Simulation summary

| Crystal | Space group | System | expt. | Theory | Remark | Result |
|---|---|---|---|---|---|---|
| HfSi₂Ti | Amm2 | - | - | r2SCAN+SOC | - | volume 15.9 Å³ per atom |
| Cu3Co(OH)6Cl2 | C2/m | - | - | r2SCAN+U | - | volume 10.5 Å³ per atom |
| K₄NpO₅ | P1̄ | - | - | DFT-r2SCAN | - | electron density of states mass 26 m_e; effective density of conduction states at 300 K 3.3e+21 per cm³; distance to the next conduction band of its spin 0.02 eV; hole density of states mass 32 m_e; effective density of valence states at 300 K 4.6e+21 per cm³; distance to the next valence band of its spin 0.73 eV |
| Hf₈Pd₃Zn | P4/mmm | - | - | DFT-r2SCAN | - | states at Fermi level with spin-orbit coupling 0.56 per eV per atom |
| CsF₆HgNa | P312 | - | - | DFT-r2SCAN | - | volume 21.1 Å³ per atom |
| sodium tetrachloromercurate | Cmmm | - | - | AM05 | - | mean electron effective mass 0.54 electron masses |
| CoGaTh | P6̄2m | - | - | DFT-r2SCAN | - | reflectance (450 nm) 56 %; reflectance (550 nm) 55 %; reflectance (633 nm) 57 %; reflectance (650 nm) 57 % |
| Ru2PdAl3 | P4/mmm | - | - | DFT-r2SCAN | - | formation energy -0.84 eV per atom |
| hafnium pyrovanadate | Pa3̄ | - | HfV2O7 (Pa-3): Young's modulus = 73 GPa (film, nanoindentation) | DFT-r2SCAN | - | shear modulus 34.1 GPa; Young's modulus 89.4 GPa; Poisson ratio 0.31; density 3.73 g/cm³; hydrostatic bulk modulus 78.6 GPa; universal anisotropy index 0.29 |
| In7Te | Fm-3m | - | - | optB88-vdW | doubtful: the k-mesh, or the interpolation on it, may be too coarse | density of states within about 0.2 eV of the Fermi level 0.382 states/eV per atom |
| N₃ScTi₅ | C2/m | (111̄) facet | - | DFT-r2SCAN | - | surface energy 2.34 J/m² |
| Br₆MgTlY | P3̄1c | - | - | r2SCAN+rVV10 shifted to the HSE06 gap | - | refractive index at long wavelengths 1.89; electronic permittivity 3.57; refractive index at 589 nm 1.94; birefringence at long wavelengths 0.004; birefringence at 589 nm 0.004; Abbe number 24 |
| Ba₄Ir₆O₁₉ | I23 | - | - | r2SCAN, from the Fermi surface | - | mean plasma frequency 0.91 eV |
| Li2Si | R-3m | - | - | DFT-r2SCAN | - | bulk modulus 34 GPa |
| CoInSn₄ | C2/c | - | - | DFT-r2SCAN | - | states at the Fermi level per eV per atom of its element (Co 3d) 0.67; states at the Fermi level per eV per atom of its element (In 5s) 0.12; states at the Fermi level per eV per atom of its element (In 5p) 0.22; states at the Fermi level per eV per atom of its element (Sn 5s) 0.079; states at the Fermi level per eV per atom of its element (Sn 5p) 0.28 |
| C₄₀H₂₄S₂ | P1̄ | - | - | r2SCAN+rVV10 | - | gap slope with pressure -150 meV/GPa; calculated gap slope with log volume 1.74 eV; calculated least direct gap slope with log volume 1.74 eV; hydrostatic bulk modulus 11.6 GPa |
| Br₃C₂La₃ | C222₁ | - | - | r2SCAN+rVV10 | - | sunlight absorbed by an opaque piece 70 %; daylight through a 10 nm film 49 %; width of hyperbolic range 0.00 eV; mean interband ε2 from 800 to 2500 nm 7.3 |
| Hf₂Se₁₀SnV₂ | P3̄m1 | - | - | DFT (LDA) | without LO-TO splitting | highest zone-center phonon frequency 275 cm⁻¹ |
| In₃Sc₅Zr | P6₃/mcm | - | - | DFT-r2SCAN | - | resistivity times mean free path along worst axis 73.3 ×10⁻¹⁶ Ω m²; spin polarisation of current 34 % |
| CoCrO4 | Cmcm | - | - | DFT-HSE06 | - | sizes of the largest moments within atomic spheres (Co) 2.60 μB |
| Ag₂Ca₃In₉ | Immm | - | - | r2SCAN, with independent particles | - | film's extinction coefficient k at 193 nm 1.82; film's refractive index n at 193 nm 0.55 |
| FeMg₂O₆Pt | R3 | - | - | r2SCAN+U | - | shear modulus 77.8 GPa; Young's modulus 202 GPa; Poisson ratio 0.30; density 6.28 g/cm³; hydrostatic bulk modulus 166 GPa; universal anisotropy index 0.06 |
| Al₆CoMoW | P2 | - | - | vdW-DF2 | - | density of states within about 0.2 eV of the Fermi level 0.523 states/eV per atom |
| cubic CuBr(100) on cubic C(100) | - | - | - | r2SCAN+rVV10 | - | shortest distance across 1.90 Å |